Computed values

Within r2SCAN, a substitutionally disordered alloy of La0.625Bi0.375VO4 (I4_1/amd) is found to have a ΔE_f of -2.84 eV atom⁻¹.
Ti2Mo2Cu (I4/mmm) was studied in LDA (remark: doubtful: it includes the strain energy of another functional's geometry), where its ΔE_f equals -0.12 eV atom⁻¹.
Ba2Mg4PdPt (Pm) was studied in PBEsol, where its volumetric mass density equals 5.396 g/cc, its mean NN distance equals 2.864 Å, its a-axis lattice constant equals 8.765 Å, its b-axis lattice constant equals 8.170 Å, its unit-cell parameter c equals 8.766 Å and its conventional unit cell angle β equals 97.94 °.
Within r2SCAN+U, SnV2WO8 (Cmmm) is found to have an average Bader volume per Sn atom of 10.1 Å³, an average Bader volume per V atom of 7.9 Å³, an average Bader volume per W atom of 8.5 Å³ and an average Bader volume per O atom of 12.3 Å³.
bismuth metaphosphate (BiP3O9) (P2_1/c) was studied in r2SCAN, where its average Bader volume per Bi atom equals 17.1 Å³, its average Bader volume per P atom equals 2.9 Å³ and its average Bader volume per O atom equals 16.1 Å³.
Within r2SCAN, MgAu2Zn2 (I4/mmm) is found to have a calculated VBM–CBM gap of 0.00 eV.
Within HSE06, Sr vacancy in Sr2ZnBiP (P21/m) (site 2e at 0.19 0.25 0.39) is found to have a (0/-1) charge transition level above the VBM of 0.00 eV, a (0/-1) charge transition level below the CBM of 0.84 eV, a (-1/-2) charge transition level above the VBM of 0.03 eV and a (-1/-2) charge transition level below the CBM of 0.81 eV.
Within r2SCAN, Hf12In3Bi (P4/mmm) is found to have a hyperbolic bandwidth of 0.00 eV and an average interband ε₂ between 800 and 2500 nm of 51.
C9H13FN6O3 (P-1) was studied in r2SCAN+rVV10, where its m* of holes at 9° from the c-axis equals 4.7 m0, its effective mass of holes at 12° to the bc-plane normal equals 8.3 m0 and its hole effective mass m_h* at 3° from the b* axis equals 34 m0.
Within DSH, neutral aluminum on the scandium site (site 3 of 3) in Sc3In3AlN7 (R3m) (42-atom supercell) is found to have a calculated largest gap near E_F of 2.649 eV and a calculated energy of the lowest unoccupied state relative to the highest occupied state of 2.649 eV.
Within r2SCAN, SrCuGe3 (I4mm) is found to have a softest optical mode frequency at q = 0 (negative if unstable) of 98.09 cm⁻¹.
Within r2SCAN with HSE06 band edges, Co on Ta's site in TaVO5 (P21/c) (site 4e at 0.06 0.25 0.36, in the growth that favours it most) is found to have a defect formation energy of the +3 charge state for E_F at the valence band edge of 0.14 eV, a defect formation energy of the +2 charge state for E_F at the valence band edge of 2.08 eV, a defect formation energy of the +1 charge state for E_F at the valence band edge of 2.99 eV, a defect formation energy of the 0 charge state for E_F at the valence band edge of 3.95 eV, a defect formation energy of the -1 charge state for E_F at the valence band edge of 4.89 eV and a defect formation energy of the -2 charge state for E_F at the valence band edge of 6.32 eV.
Sc2PtIn (P4/mmm) was studied in r2SCAN, where its imaginary dielectric function ε_2 (interband only) at 3 eV equals 11 and its imaginary dielectric function ε_2 (interband only) at 5 eV equals 15.
Rh2PdAl (P4/mmm) was studied in PBEsol+DMFT, where its maximum long-time d-shell magnetic moment in the paramagnetic phase equals 0.090 Bohr magnetons, its maximum instantaneous local moment of a d shell equals 1.211 Bohr magnetons and its quasi-particle mass in units of the bare band mass equals 1.172.
SrIr6Ge3Si (P-6m2) was studied in r2SCAN, where its average net Bader charge per Sr atom equals 1.37 e, its average net Bader charge per Ir atom equals -0.68 e, its average net Bader charge per Ge atom equals 0.40 e and its average net Bader charge per Si atom equals 1.53 e.
Within r2SCAN, Sc3NbPd12 (P4/mmm) is found to have a partial DOS of Sc 3d states at E_F per eV and Sc atom of 0.26, a partial DOS of Nb 4d states at E_F per eV and Nb atom of 0.43 and a partial DOS of Pd 4d states at E_F per eV and Pd atom of 0.13.
Gd3ScO6 (Cmc2_1) (300 K) was studied in r2SCAN, where its median mean free path Λ of thermal energy carriers equals 55 nm, its median velocity of the phonons responsible for heat conduction equals 2.7 km/s and its median τ of heat-carrying phonons equals 17 ps.
Within r2SCAN+rVV10, Ba2AgAu3Bi4 (P-4m2) is found to have an average net Bader charge per Ba atom of 1.34 e, an average net Bader charge per Ag atom of -0.18 e, an average net Bader charge per Au atom of -0.80 e and an average net Bader charge per Bi atom of -0.03 e.
Cu(111) [Fm-3m]/TaTe2(20-1) [C2/m] was studied in r2SCAN+rVV10, where its work of separation equals 1.21 J/m², its minimum interfacial distance equals 2.57 Å and its work function difference (Cu minus TaTe2) equals -0.0890 eV.
KTlOs2O8 (C2/m) was studied in r2SCAN, where its average electron effective mass equals 9.50 m0.
Within r2SCAN, ScHfS3 (P-6c2) is found to have an average Bader volume per Sc atom of 10.3 Å³, an average Bader volume per Hf atom of 12.7 Å³ and an average Bader volume per S atom of 28.1 Å³.
Within r2SCAN+rVV10, Rb3NaTh2Te6 (C2/m) is found to have a calculated VBM–CBM gap of 1.47 eV.
An arsenic atom occupying a selenium lattice site in Ba2B4Se13 (P2_1/c) (Wyckoff 4e, x = 0.04, y = 0.15, z = 0.84) was studied in HSE06, where its (+1/0) charge transition level above the VBM equals 0.35 eV, its (+1/0) charge transition level below the CBM equals 1.90 eV, its (0/-1) charge transition level above the VBM equals 0.79 eV and its (0/-1) charge transition level below the CBM equals 1.46 eV.
CuAl (Pm-3m) (biaxial ε_∥ = +0.8%, (001) plane) was studied in HISS, where its calculated VBM–CBM gap equals 0.00 eV. In the lab, unstrained CuAl (body-centered orthorhombic) shows a band gap of 0 eV (metallic, no gap).
Si26.3Zr7O66.7 glass was studied in r2SCAN with HSE06's shift (remark: a learned potential made the glass), where its calculated optical band gap (Tauc) equals 5.907 eV and its optical constant n at 633 nm equals 1.573.
Within r2SCAN, Li2VO2(PO4) (Pna2_1) is found to have a pressure coefficient of the band gap dE_g/dP of 8.9 meV/GPa, a calculated dE_g/d ln V of -0.60 eV, a calculated logarithmic volume derivative of the minimum direct bandgap of -1.09 eV and a B of 67.5 GPa.
Th2N2S (P-3m1) was studied in r2SCAN with spin–orbit coupling, where its intrinsic electrical conductivity divided by the relaxation time at 900 K equals 0.00027 ×10¹⁸ per Ω m s.
Within r2SCAN shifted to the HSE06 gap, Li6CuCl8 (I4/mmm) is found to have a calculated excess of the optical onset over the energy gap of 0.56 eV, a direct optical absorption onset E_onset at 10 μm⁻¹ of 3.39 eV, a direct absorption coefficient at 589 nm of 0.00 per μm and a photovoltaic efficiency limit of a 0.5 μm film from direct optical transitions of 5.3 %.
Within r2SCAN+rVV10, RbNdSe2(10-14) [R-3m]/AgInTe2(110) [I-42d] is found to have a work of separation of 0.389 J/m², a minimum interfacial distance of 2.67 Å and an interfacial dipole of -0.919 eV.
Y3RhPt2Ga2Sn (Amm2) was studied in r2SCAN, where its ΔE_f equals -1.10 eV atom⁻¹.
Within r2SCAN, FeNi2 (Pnma) is found to have a highest magnetic moment on any atom of 3.12 Bohr magnetons, a magnetization of 1.59 T, an absolute DOS spin polarization at E_F of 51 % and a ferromagnetic stabilization energy relative to the lowest competing magnetic order of 92 meV per magnetic atom. In the lab, FeNi2 (alloy, Fm-3m) shows a saturation moment per atom of 1.444 μB (2 K, SQUID).
Ba2HfSe4 (P2_1/m) was studied in PBEsol, where its hole effective mass (harmonic mean over directions) equals 1.145 m0.